r²SCAN, harmonic, at constant volume run on Ti5C3O2 in C2/m, no. 12 finished: harmonic heat capacity at 298 K by r2SCAN = 183 J/(mol K)
r²SCAN, harmonic, at constant volume run on Mg2SiO4 in Fd-3m, no. 227 finished: harmonic heat capacity at 298 K by r2SCAN = 114.1 J/(mol K); vs experiment: heat capacity = 117.2 J/(mol K) (powder, 306 K, differential scanning calorimetry)
r²SCAN, harmonic, at constant volume run on RbAgPS3 in C2/m, no. 12 finished: harmonic heat capacity at 298 K by r2SCAN = 132.0 J/(mol K)
r²SCAN, harmonic, at constant volume run on BiCu16B15Se32 in I-4, no. 82 finished: harmonic heat capacity at 298 K by r2SCAN = 1382 J/(mol K)
r²SCAN+rVV10, harmonic, at constant volume run on AuIn3Te5 in R3, no. 146, element: Au finished: harmonic heat capacity at 298 K by r2SCAN = 218.7 J/(mol K)
r²SCAN, harmonic, at constant volume run on CaNiBN in P4/nmm, no. 129 finished: harmonic heat capacity at 298 K by r2SCAN = 76.8 J/(mol K)
r²SCAN+D4, harmonic, at constant volume run on AlAsO3 in R-3, no. 148 finished: harmonic heat capacity at 298 K by r2SCAN = 85.5 J/(mol K)
r²SCAN, harmonic, at constant volume run on Ag3GeO4 in P-1, no. 2, element: Ag finished: harmonic heat capacity at 298 K by r2SCAN = 161.6 J/(mol K)
r²SCAN, harmonic, at constant volume run on Hf2ZnN in P63/mmc, no. 194 finished: harmonic heat capacity at 298 K by r2SCAN = 87.6 J/(mol K)
r²SCAN+rVV10, harmonic, at constant volume run on chalcopyrite LiGaTe2 finished: harmonic heat capacity at 298 K by r2SCAN = 92.8 J/(mol K)
r²SCAN, harmonic, at constant volume run on InGa2AlO6 in Pna21, no. 33 finished: harmonic heat capacity at 298 K by r2SCAN = 181 J/(mol K)
r²SCAN, harmonic, at constant volume run on Li18ZnNi3Mn4(CO3)8F18 in P-1 finished: harmonic heat capacity at 298 K by r2SCAN = 1322 J/(mol K)
r²SCAN, harmonic, at constant volume run on LiLa3SnTe3 in P21/m, no. 11, element: Li finished: harmonic heat capacity at 298 K by r2SCAN = 195.2 J/(mol K)
r²SCAN, harmonic, at constant volume run on LiBeVO4 in I-4, no. 82 finished: harmonic heat capacity at 298 K by r2SCAN = 115.5 J/(mol K)
r²SCAN, harmonic, at constant volume run on Th3CO4 in R-3m, no. 166 finished: harmonic heat capacity at 298 K by r2SCAN = 167.2 J/(mol K)
r²SCAN, harmonic, at constant volume run on La2AgPO2 in P63/mmc, no. 194 finished: harmonic heat capacity at 298 K by r2SCAN = 135.0 J/(mol K)
r²SCAN+rVV10, harmonic, at constant volume run on CaNi3Zn2 in Cmmm, no. 65 finished: harmonic heat capacity at 298 K by r2SCAN = 140.4 J/(mol K)
r²SCAN, harmonic, at constant volume run on Na2InAlTe4 in I-4, no. 82 finished: harmonic heat capacity at 298 K by r2SCAN = 191.2 J/(mol K)
r²SCAN, harmonic, at constant volume run on Sc2NiCu in Pm-3m, no. 221 finished: harmonic heat capacity at 298 K by r2SCAN = 94.8 J/(mol K)
r²SCAN, harmonic, at constant volume run on Ag2ZnSiO4 in Pc, no. 7, element: Ag finished: harmonic heat capacity at 298 K by r2SCAN = 152.8 J/(mol K)
r²SCAN+rVV10, harmonic, at constant volume run on Hf3Se2 in P63/mmc, no. 194 finished: harmonic heat capacity at 298 K by r2SCAN = 118.5 J/(mol K)
r²SCAN, harmonic, at constant volume run on NiAs-type TiSb finished: harmonic heat capacity at 298 K by r2SCAN = 47.0 J/(mol K)
r²SCAN+rVV10, harmonic, at constant volume run on CsZr4N5 in R-3m finished: harmonic heat capacity at 298 K by r2SCAN = 199 J/(mol K)
r²SCAN, harmonic, at constant volume run on Zr2Be2Tl in Cmmm, no. 65 finished: harmonic heat capacity at 298 K by r2SCAN = 104.0 J/(mol K)